Simulation summary

compound; space group; case; observed; theory; result
tetragonal intermetallic CuAl₃; No. 139; -; -; DFT (PBEsol); "N(E) within ~0.2 eV of E_F 0.340 states/eV per atom; average electron speed at the Fermi level 12.63 10⁵ m/s; isotropically averaged Drude plasma energy 10.42 eV; Drude ħω_p (ab-plane component) 10.61 eV; unscreened plasma frequency along c 10.03 eV; directionally averaged resistivity–mean free path product 6.192 10⁻¹⁶ Ω m²"
rhombohedral TaSiB₂; No. 166; -; -; r2SCAN meta-GGA; "N(E) within ~0.2 eV of E_F 0.464 states/eV per atom; average electron speed at the Fermi level 6.017 10⁵ m/s; isotropically averaged Drude plasma energy 6.859 eV; Drude ħω_p (ab-plane component) 6.568 eV; unscreened plasma frequency along c 7.408 eV; directionally averaged resistivity–mean free path product 7.391 10⁻¹⁶ Ω m²"
hexagonal intermetallic AlTi; No. 194; -; -; DFT (PBE); "N(E) within ~0.2 eV of E_F 1.193 states/eV per atom; average electron speed at the Fermi level 2.985 10⁵ m/s"
rhombohedral HfNbC₂ (hafnium niobium carbide); No. 166; on the lattice of HfZrC2; -; DFT-LDA; "N(E) within ~0.2 eV of E_F 0.339 states/eV per atom; average electron speed at the Fermi level 6.046 10⁵ m/s"
cubic intermetallic AgAl; No. 198; -; -; DFT (PBEsol); N(E) within ~0.2 eV of E_F 0.247 states/eV per atom
rock-salt TiC; -; +2.4% biaxial strain in the (001) plane, other dimensions held; -; r2SCAN meta-GGA; "N(E) within ~0.2 eV of E_F 0.133 states/eV per atom; isotropically averaged Drude plasma energy 3.706 eV; Drude ħω_p (ab-plane component) 3.706 eV; unscreened plasma frequency along c 3.707 eV; directionally averaged resistivity–mean free path product 24.51 10⁻¹⁶ Ω m²; resistivity–mean free path product in the basal plane 24.80 10⁻¹⁶ Ω m²"
In₂GaSe₄ (indium gallium selenide); -; two-dimensional crystal, two layers, parallel, Se over Se; -; DFT-LDA; N(E) within ~0.2 eV of E_F 0.439 states/eV per atom
Ti2Te2P; -; sheet, two layers, parallel, Te over Te; -; rev-vdW-DF2; N(E) within ~0.2 eV of E_F 0.481 states/eV per atom
orthorhombic PbSiCSn; No. 25; on the lattice of GeSiCSn; -; rev-vdW-DF2; N(E) within ~0.2 eV of E_F 0.244 states/eV per atom
AlB2-type YB₂; No. 191; at 12 GPa; -; DFT (PBEsol); "N(E) within ~0.2 eV of E_F 0.350 states/eV per atom; average electron speed at the Fermi level 5.716 10⁵ m/s; G_VRH 183.8 GPa; Hill Young's modulus E_H 429.0 GPa; elastic modulus C11 445.6 GPa; elastic modulus C12 65.09 GPa"
TaGa3; I4/mmm; -; -; DFT (PBE); N(E) within ~0.2 eV of E_F 0.215 states/eV per atom
Nb5C2N3; C2/m; -; -; revPBE; N(E) within ~0.2 eV of E_F 0.442 states/eV per atom
hexagonal close-packed Lu; -; -; shear modulus = 27.2 GPa (hcp), Young's modulus = 68.4 GPa (hcp), C11 = 86.2 GPa (single crystal), C12 = 32 GPa (hcp, single crystal, 300 K); DFT (PBEsol); "N(E) within ~0.2 eV of E_F 1.644 states/eV per atom; average electron speed at the Fermi level 3.031 10⁵ m/s; G_VRH 35.40 GPa; Hill Young's modulus E_H 86.02 GPa; elastic modulus C11 99.35 GPa; elastic modulus C12 30.09 GPa"
intermetallic SnBi; -; slab cut parallel to the (001) plane, about 10 Å thick; -; r2SCAN meta-GGA; N(E) within ~0.2 eV of E_F 0.506 states/eV per atom
Al3N2As; P3m1; -; -; WC; N(E) within ~0.2 eV of E_F 0.188 states/eV per atom
fcc Al; -; +1% biaxial strain in the (110) plane; unstrained Al (Fm-3m): plasma energy = 15.3 eV (Drude fit to optical data), product of resistivity and mean free path = 7.6 10⁻¹⁶ Ω m² (single crystal, by Fuchs' model, residual resistivity against thickness); DFT (PBE); "N(E) within ~0.2 eV of E_F 0.405 states/eV per atom; average electron speed at the Fermi level 14.43 10⁵ m/s; isotropically averaged Drude plasma energy 12.40 eV; directionally averaged resistivity–mean free path product 5.075 10⁻¹⁶ Ω m²"
trigonal AgCuGe₂ (silver copper germanide); No. 164; -; -; DFT (PBE); "N(E) within ~0.2 eV of E_F 0.354 states/eV per atom; average electron speed at the Fermi level 9.171 10⁵ m/s"
B2 AuZn; -; +1% uniaxial strain along [111], other dimensions held; -; WC; "N(E) within ~0.2 eV of E_F 0.235 states/eV per atom; average electron speed at the Fermi level 15.18 10⁵ m/s; isotropically averaged Drude plasma energy 9.474 eV; Drude ħω_p (ab-plane component) 9.465 eV; unscreened plasma frequency along c 9.494 eV; directionally averaged resistivity–mean free path product 8.138 10⁻¹⁶ Ω m²"
tetragonal intermetallic Ru₃Ag; No. 123; -; -; DFT-LDA; N(E) within ~0.2 eV of E_F 1.250 states/eV per atom
tetragonal intermetallic TiMoAl₂; No. 139; -; -; r2SCAN meta-GGA; "N(E) within ~0.2 eV of E_F 0.531 states/eV per atom; average electron speed at the Fermi level 4.921 10⁵ m/s; isotropically averaged Drude plasma energy 5.005 eV; Drude ħω_p (ab-plane component) 4.435 eV; unscreened plasma frequency along c 5.984 eV; directionally averaged resistivity–mean free path product 10.94 10⁻¹⁶ Ω m²"
cubic intermetallic WRu₂Pt; No. 225; -; -; r2SCAN+SOC; "N(E) within ~0.2 eV of E_F 1.007 states/eV per atom; average electron speed at the Fermi level 3.705 10⁵ m/s"
omega-Ti; -; -0.5% uniaxial strain along [1-100]; unstrained Ti (P63/mmc): plasma energy = 2.52 eV (Drude fit by eye to infrared optical constants); r2SCAN meta-GGA; "N(E) within ~0.2 eV of E_F 0.794 states/eV per atom; average electron speed at the Fermi level 2.235 10⁵ m/s; isotropically averaged Drude plasma energy 2.750 eV; directionally averaged resistivity–mean free path product 19.30 10⁻¹⁶ Ω m²; strain-induced change in total energy 0.253 meV/atom; uniaxial tensile stress (negative in compression) -0.879 GPa"
rhombohedral ZrTiGe₂ (zirconium titanium germanide); No. 166; -; -; DFT (PBE); "N(E) within ~0.2 eV of E_F 0.277 states/eV per atom; average electron speed at the Fermi level 3.924 10⁵ m/s"
rhombohedral intermetallic Ti₂Mo₃; No. 166; -; -; r2SCAN meta-GGA; "N(E) within ~0.2 eV of E_F 0.946 states/eV per atom; isotropically averaged Drude plasma energy 4.285 eV; unscreened plasma frequency along c 4.550 eV; directionally averaged resistivity–mean free path product 10.78 10⁻¹⁶ Ω m²; resistivity–mean free path product in the basal plane 11.09 10⁻¹⁶ Ω m²; ρ × λ parallel to the c axis 10.21 10⁻¹⁶ Ω m²"
rock-salt TiN; -; at 7.5 GPa; -; r2SCAN meta-GGA; "N(E) within ~0.2 eV of E_F 0.397 states/eV per atom; average electron speed at the Fermi level 7.457 10⁵ m/s"
tetragonal HfZrC₂ (hafnium zirconium carbide); No. 123; -; -; DFT-LDA; N(E) within ~0.2 eV of E_F 0.133 states/eV per atom
MnFeCo; P3m1; -; -; vdW-DF-cx; "N(E) within ~0.2 eV of E_F 1.401 states/eV per atom; average electron speed at the Fermi level 2.871 10⁵ m/s; spin polarisation in the vicinity of the Fermi level -1.38 %; highest spin magnetic moment among all atomic sites 0.585 Bohr magnetons"
CsCl-type RhAl; -; at 3 GPa; -; rev-vdW-DF2; "N(E) within ~0.2 eV of E_F 0.255 states/eV per atom; average electron speed at the Fermi level 5.589 10⁵ m/s"
anti-NiAs-type NbN; -; -; "NbN (hexagonal epsilon, P63/mmc): shear modulus = 201 GPa (ceramic, 300 K, ultrasonic measurements); NbN (phase not stated): Young's modulus = 493 GPa"; DFT (PBEsol); "N(E) within ~0.2 eV of E_F 0.200 states/eV per atom; average electron speed at the Fermi level 4.780 10⁵ m/s; G_VRH 211.5 GPa; Hill Young's modulus E_H 526.3 GPa; elastic modulus C11 620.3 GPa; elastic modulus C12 227.9 GPa"
trigonal intermetallic TaW₂; No. 164; -; -; r2SCAN meta-GGA; "N(E) within ~0.2 eV of E_F 0.427 states/eV per atom; average electron speed at the Fermi level 7.433 10⁵ m/s"
tetragonal intermetallic W₂RuAl₅; No. 123; -; -; DFT (PBE); N(E) within ~0.2 eV of E_F 0.555 states/eV per atom
Ag2InGe; P4/mmm; -; -; r2SCAN meta-GGA; "N(E) within ~0.2 eV of E_F 0.324 states/eV per atom; average electron speed at the Fermi level 11.02 10⁵ m/s; isotropically averaged Drude plasma energy 8.073 eV; Drude ħω_p (ab-plane component) 8.401 eV; unscreened plasma frequency along c 7.375 eV; directionally averaged resistivity–mean free path product 9.499 10⁻¹⁶ Ω m²"